Q: What volume of the unit cell has been measured for SmMn2Ge2 (tetragonal ThCr2Si2-type, I4/mmm, 10 atoms per cell, 300 K, powder XRD)?
A: 180 Å³.

Q: What volume of the unit cell has been measured for Ho4Si2S3O7 (I41/amd, 128 atoms per cell, diffraction)?
A: 1840 Å³.

Task: give the experimental result for VO (NaCl type, Fm-3m, Z = 4, 1073 K, defect or distorted structure).
Answer: volume of the unit cell 67 Å³

Q: What volume of the unit cell has been measured for Sr2VO4 (I4/mmm, Z = 2, powder, 280 K, high-resolution synchrotron XRD)?
A: 185 Å³.

Q: What volume of the unit cell has been measured for ScInCu2 (Fm-3m, 16 atoms per cell, diffraction)?
A: 258 Å³.

Q: What volume of the unit cell has been measured for Y2O3 (cubic, Ia-3, Z = 16)?
A: 1190 Å³.

Task: give the experimental result for Ba2InBiSe5 (Cmc21, 36 atoms per cell, 293 K, diffraction).
Answer: volume of the unit cell 1090 Å³

Q: What volume of the unit cell has been measured for NdH22C4O10Cl3 (P-1, 80 atoms per cell, 293 K, diffraction)?
A: 772 Å³.

Q: What volume of the unit cell has been measured for Ba3SbFe3Si2O14 (langasite, P321, Z = 1, 10 K, synchrotron x-ray powder diffraction)?
A: 329 Å³.

Task: give the experimental result for Zr2Co (I4/mcm, 12 atoms per cell, 293 K, neutron powder diffraction).
Answer: volume of the unit cell 222 Å³

Q: What volume of the unit cell has been measured for Mg3Nd (β' fcc, Fm-3m, 16 atoms per cell, semicoherent plate precipitates in Mg alloy)?
A: 399 Å³.

Task: give the experimental result for KHoO2 (α-NaFeO2 type, R-3m, hexagonal axes, Z = 3, X-ray powder diffraction).
Answer: volume of the unit cell 191 Å³

Q: What volume of the unit cell has been measured for Ni(OH)2 (P-3m1, 5 atoms per cell, deuterated, Ni(OD)2, neutron powder diffraction)?
A: 39 Å³.

Task: give the experimental result for Er2RuMg2 (I4/mmm, Z = 2, X-ray diffraction).
Answer: volume of the unit cell 232 Å³

Q: What volume of the unit cell has been measured for Hf2SC (MAX phase, P63/mmc, 8 atoms per cell)?
A: 117 Å³.

Q: What volume of the unit cell has been measured for TmMgSn (I4/mmm, 12 atoms per cell, powder X-ray diffraction)?
A: 295 Å³.

Task: give the experimental result for TaCr2 (C14, P63/mmc, Z = 4).
Answer: volume of the unit cell 170 Å³

Q: What volume of the unit cell has been measured for YbVO4 (I41/amd, Z = 4)?
A: 310 Å³.

Task: give the experimental result for BaCa2Si3O9 (P-1, 30 atoms per cell, diffraction).
Answer: volume of the unit cell 396 Å³

Q: What volume of the unit cell has been measured for H4C3O2 (P-1, Z = 2, 150 K, diffraction)?
A: 167 Å³.

Task: give the experimental result for LiTiS2 (hexagonal layered, P-3m1, 4 atoms per cell, powder).
Answer: volume of the unit cell 64 Å³

Q: What volume of the unit cell has been measured for BaCoF4 (Cmc21, 24 atoms per cell, 296 K, diffraction)?
A: 363 Å³.

Task: give the experimental result for Ho5Rh3 (Mn5Si3 type, P63/mcm, Z = 2).
Answer: volume of the unit cell 360 Å³

Q: What volume of the unit cell has been measured for FeNb3S6 (ordered 2s-NbS2 superstructure, P6322, 20 atoms per cell, X-ray powder diffraction)?
A: 352 Å³.